Calculated properties

formula, space group, observed, theory, mean atomic volume [Å^3/atom]
Sc4Mo2Zn3C3, #15, -, r2SCAN, 15.3
TiW2CN2, #8, -, BEEF-vdW, 10.2
Ca2Pt3Al4Ge, #115, -, r2SCAN, 18.9
PbS, #216, "PbS (Fm-3m): volume = 25.91 Å³/atom (150 K, diffraction)", MS1, 36.2